First-principles data

TiRhPt₂ (P4/mmm) by r2SCAN => absorption of a small sphere in water (400 to 700 nm) 6.2 μm²/μm³, absorption of a small sphere in water (700 to 1350 nm) 2.5 μm²/μm³
MgNbRuRh (F4̄3m) by r2SCAN => unscreened plasma energy of free electrons 1.76 eV, lowest plasmon 14.77 eV, sunlight absorbed by an opaque piece 42 %, daylight through a 10 nm film 15 %, mean interband ε2 from 800 to 2500 nm 43
CaYPt₂ (P4/mmm) by r2SCAN => formation energy -1.14 eV per atom
CsAs₄N₃O₆ (P6/mmm) by HSE06 => volume 18.1 Å³ per atom
Eu(SH)Br (P6₃mc) by r2SCAN+rVV10 => electrons per atom (filled shells, Eu 5d) 1.2, electrons per atom (filled shells, Eu 4f) 7.0, band centre from the valence band top (filled shells, Eu 4f) -0.13 eV, electrons per atom (filled shells, H 1s) 0.5, band centre from the valence band top (filled shells, H 1s) -7.24 eV, electrons per atom (filled shells, S 3p) 4.6
CaMg (Pm3̄m) by r2SCAN => bulk modulus 27 GPa
InI(010) with a MgF₂(100) overlayer by r2SCAN+rVV10 with HSE06 band edges => valence offset (film less substrate) -7.43 eV, conduction offset (film less substrate) 0.78 eV
Ca2NbMoO6 (C2/m) by r2SCAN+U => electron density of states mass 2.0 m_e, effective density of conduction states at 300 K 7.1e+19 per cm³, distance to the next conduction band of its spin 0.14 eV, hole mass 3.9 m_e, hole density of states mass 5.4 m_e, effective density of valence states at 300 K 3.2e+20 per cm³
Sr₂P₂O₇ (C2/m) by HLE16 (remark: doubtful) => hole mass (harmonic mean over directions) 3.996 m_e
Rb₂CaNpTe₄ (P2/m) by HSE06 => calculated band gap 1.13 eV
Fe2SiGe (P4/mmm) by LDA (remark: doubtful) => density of states within about 0.4 eV of the Fermi level 0.538 states/eV per atom
Sc₄TiN₅(110) (I4/mmm), Sc₄TiN₅ termination above Sc₄TiN₅ by r2SCAN => tensile surface stress averaged over directions 3.2 N/m
Zn₂TiTe₄ (P3), without spin polarization by r2SCAN+rVV10 => formation energy -0.55 eV per atom
CaLaMgNbO₆ (Cm) by r2SCAN => largest Pockels coefficient 10.5 pm/V, largest n3r 93.9 pm/V, largest n3r over the permittivity along the field 2.08 pm/V
P6/mmm LaGa2(0001) on P-3m1 HfS2(0001) by r2SCAN+rVV10 (remark: this method failed a lab check: work of separation) => work of separation 1.99 J/m²
Tutton salt Rb₂Mg(SeO₄)₂·6H₂O by r2SCAN => elastic constant (C46) 0.2 GPa
Cr₄AlC₂P (P6̄m2) by r2SCAN => field gradient Vzz (Al) -3.63 ×10²¹ V/m², field gradient's asymmetry (Al) 0.13, quadrupole coupling size (Al) 12.9 MHz, highest NQR line (Al) 3.84 MHz, field gradient Vzz (C) 0.50 ×10²¹ V/m², field gradient's asymmetry (C) 0.39
CrWNi₁₀ (Cm) by PBEsol => density 10.49 g/cm³, mean distance to the nearest neighbour 2.447 Å, lattice constant a 4.983 Å, lattice constant b 8.091 Å, lattice constant c 6.577 Å, β of the conventional cell 100.9 °
Fe₃Ni₂ (R3̄m) by r2SCAN => net magnetic moment 1.98 μB per atom [experiment: Fe0.6Ni0.4 (alloy, Fm-3m): saturation moment per atom 1.78 μB (magnetisation)]
CsNaGe₂Cl₆ (C2/c) by r2SCAN+rVV10 => field gradient Vzz (Cs) 7.30 ×10²¹ V/m², field gradient's asymmetry (Cs) 0.21, quadrupole coupling size (Cs) 0.606 MHz, highest NQR line (Cs) 0.129 MHz, field gradient Vzz (Na) -1.02 ×10²¹ V/m², field gradient's asymmetry (Na) 0.29
antiperovskite Lu3AlC (Pm-3m) by HSE06 => density of states within about 0.2 eV of the Fermi level 0.098 states/eV per atom
VMo3 (P4/mmm) by HSE06 => bulk modulus 272 GPa
HfV₂Ga₄ (I4/mmm) by r2SCAN => log moment slope with log volume 2.88, hydrostatic bulk modulus 128 GPa
PtAuTeO6 (C2/c) by r2SCAN => electrons per atom (filled shells, Te 5p) 1.3, band centre from the valence band top (filled shells, Te 5p) -6.66 eV, electrons per atom (filled shells, O 2p) 4.9, band centre from the valence band top (filled shells, O 2p) -4.18 eV